{"formula": "K₃Sc₃MoO₈", "sg": "C2/m", "xc": "r2SCAN+U", "Mo–O nearest-neighbor distance [Å]": 2.04, "Sc–O nearest-neighbor distance [Å]": 2.12, "K–O nearest-neighbor distance [Å]": 2.71}
{"formula": "AuGeBi", "sg": "C2", "xc": "r2SCAN+rVV10", "Drude plasma frequency [eV]": 2.32, "RMS Fermi velocity [×10⁵ m/s]": 6.33, "ρ_0λ product [×10⁻¹⁶ Ω m²]": 62.7, "lowest plasma frequency ω_p [eV]": 0.95, "Drude plasma energy (maximum over directions) [eV]": 3.15, "resistivity–mean free path product along the best axis [×10⁻¹⁶ Ω m²]": 37.3}
{"formula": "ZnInAlS₄", "sg": "I-4", "xc": "DFT (r2SCAN)", "bulk modulus [GPa]": 46}
{"formula": "Gd₇O₁₂", "sg": "R-3", "xc": "DFT (r2SCAN)", "remark": "without LO-TO splitting", "highest phonon wavenumber at q = 0 (without LO–TO splitting) [1/cm]": 525}
{"formula": "chopinite Mg₃(PO₄)₂", "sg": "P2₁/c", "xc": "DFT (r2SCAN)", "G [GPa]": 60.2, "Young's modulus [GPa]": 149, "Poisson's ratio": 0.23, "volumetric mass density [g/cm^3]": 3.06, "bulk modulus under hydrostatic loading [GPa]": 89.6, "universal anisotropy index (5G_V/G_R + K_V/K_R − 6)": 0.50, "experiment": "density = 2.76 g/cm³ (farringtonite, calculated from X-ray cell), bulk modulus = 81.6 GPa (chopinite (Mg-sarcopside), Mg3(PO4)2-II, powder, 300 K, synchrotron energy-dispersive XRD)"}
{"formula": "ZrWO₄", "sg": "I4₁/amd", "xc": "r2SCAN+U", "basal-plane hole effective mass [m_e]": 2.0, "hole eff. mass (c direction) [m_e]": 5.6}
{"formula": "Mg₂PuN₃", "sg": "Pnma", "xc": "DFT (r2SCAN)", "mean net atomic charge of Mg from Bader analysis [e]": 1.71, "mean net atomic charge of Pu from Bader analysis [e]": 2.04, "mean net atomic charge of N from Bader analysis [e]": -1.82}
{"formula": "Ca4Mn3O3(BO3)3(CO3)", "sg": "P63", "xc": "r2SCAN+U", "magnetic moment per atom [μ_B/atom]": 0.46}
{"formula": "CoAuSn4", "sg": "P4/mmm", "case": "(101) surface, 3.7 Å film", "xc": "r2SCAN+rVV10", "vacuum work function [eV]": 4.39}
{"formula": "monoclinic AlNbO₄", "xc": "DFT (PBEsol)", "lowest Γ-point phonon frequency excluding acoustic modes (imaginary reported as negative) [1/cm]": 120.3, "average κ_L at 300 K [W/(m·K)]": 15.94, "lattice thermal conductivity (κ_xx + κ_yy + κ_zz)/3 at 300 K with one isotope per element [W/(m·K)]": 15.95, "experiment": "thermal conductivity = 2 W/(m K) (polycrystal, 90.6% dense, 298 K, laser flash with DSC heat capacity)"}
{"formula": "Ge5TeSe4", "sg": "C2/m", "xc": "HSE06 + SOC", "thermoelectric power of the undoped crystal at 300 K with density-of-states scattering [μV K⁻¹]": 499, "thermoelectric power of the undoped crystal at 600 K with density-of-states scattering [μV K⁻¹]": 287, "thermoelectric power of the undoped crystal at 900 K with density-of-states scattering [μV K⁻¹]": 201}
{"formula": "CaHfIr₂", "sg": "P4/mmm", "xc": "DFT (r2SCAN)", "ε_2 at 0.5 eV excluding the intraband (Drude) term": 44, "ε_2 at 0.75 eV excluding the intraband (Drude) term": 44, "ε_2 at 1 eV excluding the intraband (Drude) term": 47, "ε_2 at 1.25 eV excluding the intraband (Drude) term": 32, "ε_2 at 1.5 eV excluding the intraband (Drude) term": 18, "ε_2 at 2 eV excluding the intraband (Drude) term": 12}
{"formula": "Ca2FeReO6", "sg": "P21/c", "case": "(10-1) surface, ending in half a plane of O over half a plane of O, O, Ca2FeRe, O, 2 O, 2 O and O", "xc": "DFT (r2SCAN)", "out-of-plane displacement of outer oxygen atoms (positive away from the slab centre) [Å]": -0.07}
{"formula": "YAgSnSb (112) surface", "sg": "P4/nmm", "xc": "DFT (r2SCAN)", "vacuum work function [eV]": 4.24}
{"formula": "Zr₂PtAu", "sg": "P2₁/m", "xc": "DFT (r2SCAN)", "average Bader volume of Zr [Å3]": 13.9, "average Bader volume of Pt [Å3]": 26.0, "average Bader volume of Au [Å3]": 25.5}
{"formula": "Ge₂ON₂", "sg": "Imm2", "xc": "DFT (r2SCAN)", "distance to the convex hull [meV/atom]": 31, "atomisation energy per atom [eV/atom]": 4.66, "volumetric mass density [g/cm^3]": 4.56}